Simulation summary

Task: estimate the PET-MAD, anharmonic (SCPH), at 300 K, on a structure that the potential relaxed and DFT didn't result for Be₄NaP₃ [#123] (temperature: 300).
Answer: V(300 K) from SCPH with an ML potential 15.07 Å³ per atom and vibrational entropy at 300 K by SCPH in a learned potential 160.0 J/(mol K)

Q: What does PET-OMAD, anharmonic (SCPH), at 300 K, on a structure that the potential relaxed and DFT didn't give for Ti2TaO [R-3m] (temperature: 300)?
A: The V(300 K) from SCPH with an ML potential is 13.59 Å³ per atom and the vibrational entropy at 300 K by SCPH in a learned potential is 100.4 J/(mol K).

Task: estimate the PET-MAD, anharmonic (SCPH), at 300 K, on a structure that the potential relaxed and DFT didn't result for AcBaCu₂O₅ [#123] (temperature: 300).
Answer: V(300 K) from SCPH with an ML potential 13.98 Å³ per atom and vibrational entropy at 300 K by SCPH in a learned potential 234.0 J/(mol K)

Task: estimate the PET-MAD, anharmonic (SCPH), at 300 K, on a structure that the potential relaxed and DFT didn't result for AgNa₃Se₂ [#115] (temperature: 300).
Answer: V(300 K) from SCPH with an ML potential 24.99 Å³ per atom and vibrational entropy at 300 K by SCPH in a learned potential 238.2 J/(mol K)

Task: estimate the PET-MAD, anharmonic (SCPH), at 300 K, on a structure that the potential relaxed and DFT didn't result for Ca4Cu3In2P5 [P-6m2] (temperature: 300).
Answer: V(300 K) from SCPH with an ML potential 20.88 Å³ per atom and vibrational entropy at 300 K by SCPH in a learned potential 431 J/(mol K)

Q: What does PET-OMat, anharmonic (SCPH), at 300 K, on a structure that the potential relaxed and DFT didn't give for B₃Dy₃K₂O₁₀ [#8] (temperature: 300)?
A: The V(300 K) from SCPH with an ML potential is 13.80 Å³ per atom and the vibrational entropy at 300 K by SCPH in a learned potential is 369 J/(mol K).

Task: estimate the PET-OMAD, anharmonic (SCPH), at 300 K (on a structure that the potential relaxed and DFT didn't) result for Al(OH)₃ (aluminum hydroxide) [#161] (temperature: 300).
Answer: V(300 K) from SCPH with an ML potential 6.85 Å³ per atom and vibrational entropy at 300 K by SCPH in a learned potential 63.0 J/(mol K)
Experimentally, Al(OH)3 (phase not stated) has a standard entropy of 71 J/(mol K) (298 K). Experimentally, Al(OH)3 (P21/c) has a volume of 7.39 Å³/atom (diffraction).

Task: estimate the PET-OMAD, anharmonic (SCPH), at 300 K (on a structure that the potential relaxed and DFT didn't) result for Cl₆NbRb [#148] (temperature: 300).
Answer: V(300 K) from SCPH with an ML potential 30.26 Å³ per atom and vibrational entropy at 300 K by SCPH in a learned potential 335.2 J/(mol K)

Task: estimate the PET-MAD, anharmonic (SCPH), at 300 K, on a structure that the potential relaxed and DFT didn't result for BeRbSb [#194] (temperature: 300).
Answer: V(300 K) from SCPH with an ML potential 30.27 Å³ per atom and vibrational entropy at 300 K by SCPH in a learned potential 110.4 J/(mol K)

Q: What does PET-OMAD, anharmonic (SCPH), at 300 K, on a structure that the potential relaxed and DFT didn't give for Hf₂OsPdSb₂ [#115] (temperature: 300)?
A: The V(300 K) from SCPH with an ML potential is 20.86 Å³ per atom and the vibrational entropy at 300 K by SCPH in a learned potential is 222.6 J/(mol K).

Task: estimate the PET-OMAD, anharmonic (SCPH), at 300 K, on a structure that the potential relaxed and DFT didn't result for Al₂HgTe₄ [#82] (temperature: 300).
Answer: V(300 K) from SCPH with an ML potential 31.91 Å³ per atom and vibrational entropy at 300 K by SCPH in a learned potential 295.4 J/(mol K)

Task: estimate the PET-OMAD, anharmonic (SCPH), at 300 K (on a structure that the potential relaxed and DFT didn't) result for CaCuCl3 [C2/m] (temperature: 300).
Answer: V(300 K) from SCPH with an ML potential 23.75 Å³ per atom and vibrational entropy at 300 K by SCPH in a learned potential 188.5 J/(mol K)

Task: estimate the PET-MAD, anharmonic (SCPH), at 300 K, on a structure that the potential relaxed and DFT didn't result for HfO₈W₃ [#156] (temperature: 300).
Answer: V(300 K) from SCPH with an ML potential 11.66 Å³ per atom and vibrational entropy at 300 K by SCPH in a learned potential 209 J/(mol K)

Q: What does PET-MAD, anharmonic (SCPH), at 300 K, on a structure that the potential relaxed and DFT didn't give for Ga₃N₂O₃Sc [#194] (temperature: 300)?
A: The V(300 K) from SCPH with an ML potential is 11.37 Å³ per atom and the vibrational entropy at 300 K by SCPH in a learned potential is 152.1 J/(mol K).

Q: What does PET-MAD, anharmonic (SCPH), at 300 K, on a structure that the potential relaxed and DFT didn't give for rhombohedral perovskite lanthanum gallate (LaGaO3) (temperature: 300)?
A: The V(300 K) from SCPH with an ML potential is 11.90 Å³ per atom and the vibrational entropy at 300 K by SCPH in a learned potential is 112.5 J/(mol K).
As measured, LaGaO3 (R-3c) has a volume of 11.91 Å³/atom (diffraction).

Task: estimate the PET-OMAD, anharmonic (SCPH), at 300 K (on a structure that the potential relaxed and DFT didn't) result for K₃Bi (potassium bismuthide) [#194] (temperature: 300).
Answer: V(300 K) from SCPH with an ML potential 45.54 Å³ per atom and vibrational entropy at 300 K by SCPH in a learned potential 214.4 J/(mol K)
Experiment gives K3Bi (P63/mmc) a volume of 45.17 Å³/atom (diffraction) and a standard entropy of 198 J/(mol K) (298 K).